Calculated properties

With r²SCAN, we obtain for Cr2GaC in No. 160 a ΔEf of -0.07 eV per atom. With WC, we obtain for TaMn4Rh in No. 216 an average volume per atom of 12.2 Å3/atom. In experiments on RuP2 (Pnnm), the density is 6.261 g/cm³ (x-ray). With r²SCAN, we obtain for marcasite RuP2 an energy above the convex hull of 0.0 meV atom⁻¹, a cohesive energy of the solid of 5.05 eV per atom and a mass per unit volume of 6.19 g/cm3. With HSE06, we obtain for KBaSF in No. 129 a calculated minimum vertical band gap of 3.793 eV. With HSE06, we obtain for the (001) BeSiAsP surface in No. 9 (outermost layer a half-occupied layer of AsP, subsurface BeSi, from the bulk band edges) a surface electron affinity χ of 4.31 eV. Calculations on AgPt2Te3 in No. 164 with r²SCAN yield a fraction of incident sunlight absorbed by an opaque specimen of 48 %, a daylight transmittance of a 10 nm film of 17 %, a spectral width of the indefinite-permittivity range of 0.00 eV and a mean ε2 over 800–2500 nm (interband only, no Drude term) of 22. With LDA, we obtain for Hf2AlB6 in P6/mmm a DOS within ~0.2 eV of EF of 0.145 states/eV per atom. Calculations on Cs3Hg2NiF9 in No. 164 with r2SCAN+U yield a ΔEf of -2.35 eV per atom. Calculations on Ce5P4S in Immm with r²SCAN yield a ΔEf of -1.91 eV per atom. Calculations on Gd3Pd2 in No. 14 with r²SCAN yield a N_5d(EF) of Gd in states/(eV·Gd atom) of 0.86, a N_4f(EF) of Gd in states/(eV·Gd atom) of 0.043 and a N_4d(EF) of Pd in states/(eV·Pd atom) of 0.11. Calculations on Na3LiSe2 in No. 115 with r²SCAN yield an average Bader volume per Na atom of 10.2 Å3, an average Bader volume per Li atom of 4.5 Å3 and an average Bader volume per Se atom of 54.8 Å3. Calculations on Th3Ni4Ge4 in Immm with r²SCAN yield a calculated bandgap of 0.00 eV. Calculations on Si_Ga in GaAlTe3 in No. 9 (in the growth that favours it most) with r2SCAN+rVV10 with HSE06 band edges (remark: further charges may be stable) yield an E_form at the VBM (q = +1) of 0.14 eV, an E_form at the VBM (q = 0) of 1.26 eV and an E_form at the VBM (q = -1) of 2.25 eV. Calculations on Na3Sb3O6(AsO4)2 in No. 14 with r²SCAN yield an electric field gradient Vzz at As of -9.20 ×10²¹ V/m², a ηQ(As) of 0.17, a magnitude of e²qQ/h at the As site of 69.2 MHz and an As NQR frequency ν_NQR (highest line) of 34.7 MHz. With PBEsol, we obtain for Mg2ZnSeTe2 in No. 119 a ΔEf of -0.79 eV per atom. Calculations on Y3Ir2Si4 in No. 12 with r²SCAN yield an interband part of Im ε(ω) at a photon energy of 0.5 eV of 53, an interband part of Im ε(ω) at a photon energy of 0.75 eV of 40, an interband part of Im ε(ω) at a photon energy of 1 eV of 27, an interband part of Im ε(ω) at a photon energy of 1.25 eV of 18, an interband part of Im ε(ω) at a photon energy of 1.5 eV of 17 and an interband part of Im ε(ω) at a photon energy of 2 eV of 12. Measurements on Gd3Ga5O12 (Ia-3d) find a band gap of 5.66 eV (single crystal, spectroscopic ellipsometry and transmittance). Calculations on Gd3Ga5O12 garnet with AM05 yield a calculated bandgap of 3.33 eV. Calculations on NaCaP in No. 189 with r2SCAN0 yield a ΔEf of -0.99 eV per atom. Calculations on Cu6GeMoS8 in No. 186 with r²SCAN yield a magnitude of e²qQ/h at the Mo site of 0.469 MHz and a Mo NQR frequency ν_NQR (highest line) of 0.141 MHz. With r²SCAN, we obtain for Na2CdOTe in P4/mmm an average Bader volume per Na atom of 8.5 Å3, an average Bader volume per Cd atom of 19.2 Å3, an average Bader volume per O atom of 16.1 Å3 and an average Bader volume per Te atom of 44.3 Å3. With r²SCAN, we obtain for Mg4Sb2O in No. 139 an electron–LO-phonon coupling constant αe of 0.620, an electron polaron binding energy of 25 meV, an electron effective mass including polaronic renormalisation of 0.29 m_e, a hole Fröhlich parameter αh of 0.757, a binding energy of the hole polaron of 30 meV and a polaron mass for holes of 0.41 m_e. With r2SCAN+rVV10, we obtain for trigonal Ti2O(0001) on orthorhombic Cu2SnTe3(101) a work of separation of 2.62 J m-2, a shortest interatomic distance across the interface of 2.50 Å and a contact potential difference of 0.424 eV. Calculations on Rb3Cd2Cl7 in I4/mmm with r2SCAN+rVV10 and r2SCAN yield an electron–LO-phonon coupling constant αe of 4.52, an electron polaron binding energy of 95 meV, an electron effective mass including polaronic renormalisation of 1.7 m_e and an effective LO phonon energy ħω_LO of 20 meV. Calculations on Sr2Ag2In in No. 15 with r²SCAN yield a lightness in the CIE L*a*b* color space of 85, a CIELAB a* of -2, a CIELAB b* (+ yellow, − blue) of 5 and a C* (CIELAB color) of 5. With HSE06, we obtain for V_Zn in RbZn4(BO3)3 in No. 13 (site 4g at 0.49 0.15 0.12) a (−/2−) level relative to the valence band maximum of 1.60 eV and a (−/2−) level's depth below the conduction band minimum of 3.16 eV. With r2SCAN+rVV10, we obtain for Ca2MgSbAs in No. 36 (at 300 K) a cutoff frequency for 50% of the phonon heat transport in 100 nm grains of 60 cm-1 and a cutoff frequency for 90% of the phonon heat transport in 100 nm grains of 132 cm-1. Calculations on Au5InTe in No. 123 with r²SCAN yield an interband part of Im ε(ω) at a photon energy of 3 eV of 7.8 and an interband part of Im ε(ω) at a photon energy of 5 eV of 5.6. Calculations on 3R-WSe2 in No. 160 with r2SCAN + spin-orbit coupling (remark: The undoped crystal's own electrons and holes change the coefficient by 10 μV/K or more up to 10¹⁸ per cm³ at 900 K, and the second set's often at heavier doping and lower temperature too. Those values hang on the gap, and on giving electrons and holes the same relaxation time. r2SCAN usually makes a gap too narrow. HSE06 gives these bands a gap of 1.36 eV) yield an intrinsic charge-carrier density (ni, 600 K) of 3.6e+15 cm⁻³ and an intrinsic charge-carrier density (ni, 900 K) of 2.2e+17 cm⁻³. Calculations on Cr3Al in No. 223 (on the lattice of Cr3Si) with r²SCAN yield a softest optical mode frequency at q = 0 (negative if unstable) of 193.9 cm-1. Calculations on CuMgF6 in P312 with HSE06 yield a calculated Eg^dir of 1.80 eV. Calculations on Ba2Au2Sn in No. 71 (+1.5% biaxial strain in the (100) plane) with PBEsol yield an average volume per atom of 29.5 Å3/atom. With r2SCAN+rVV10, we obtain for Hg2SnS in P21/m a DOS at the Fermi level of 0.13 per eV per atom.